- NpCd3O6 (R-3): r2SCAN+U volume 14.4 Å^3/atom
- RuNiIr6 (Cmmm): DFT-PBEsol volume 13.6 Å^3/atom
- ordered Ba3Si0.5Ge0.5O (Imm2), 2 GPa: HISS volume 29.4 Å^3/atom
- Ti3O2N2 (R-3m): DFT-r2SCAN volume 10.7 Å^3/atom
- Sn4Cu2NbZr (Cm): PET-OMAD-S (machine-learned potential) volume 18.8 Å^3/atom
- NaYO2 (C2/m): DFT-r2SCAN volume 13.8 Å^3/atom [expt.: NaYO2 (C2/c): volume = 13.62 Å³/atom (diffraction)]
- Bi4AlK3Cs6 (P6_3/mmc): r2SCAN+rVV10 volume 44.5 Å^3/atom
- CaAg2Si2 (I4/mmm), +2.4% biaxial strain in the (100) plane: DFT-r2SCAN volume 19.6 Å^3/atom
- BiPd2Y2 (P4/mbm): DFT-r2SCAN volume 22.7 Å^3/atom
- La5SrF17 (Cm): DFT-r2SCAN volume 14.3 Å^3/atom
- CrTb3Se6 (Pnnm): DFT-r2SCAN volume 23.1 Å^3/atom [expt.: volume = 22.69 Å³/atom (153 K, diffraction)]
- Nd4Sr3O9 (C2/m): r2SCANh volume 16.6 Å^3/atom
- Ga2AgCaGe (I4mm): DFT-r2SCAN volume 20.3 Å^3/atom
- CuRh2V (Pmmn): DFT-r2SCAN volume 12.9 Å^3/atom
- Tm4RhIn (F-43m): DFT-r2SCAN volume 25.0 Å^3/atom
- Nb2TaSe2S4 (P3m1): r2SCAN+rVV10 volume 21.2 Å^3/atom
- L12 InPt3: SevenNet-l3i5 (machine-learned potential) volume 16.7 Å^3/atom [expt.: volume = 15.86 Å³/atom (diffraction)]
- SrAu2O2 (I41/amd): MACE-MPA-0 (machine-learned potential) volume 17.6 Å^3/atom
- CdSe0.25S0.75 (P6_3mc), random solid solution: r2SCAN+rVV10 volume 25.8 Å^3/atom
- Au4MoO4 (I4/mmm): DFT-r2SCAN volume 17.6 Å^3/atom
- RaSb2O6 (P-31m), (0001) biaxial strain, ε = +1.5%: DFT-PBEsol volume 16.6 Å^3/atom
- COS (R3m), (10-10) biaxial strain, ε = +2%: PET-OMat-S+D3(BJ) (machine-learned potential) volume 22.0 Å^3/atom
- YTi2O5F (Pnma): DFT-HSE06 volume 11.3 Å^3/atom
- PtPdCa2H8 (C2/m): DFT-r2SCAN volume 10.8 Å^3/atom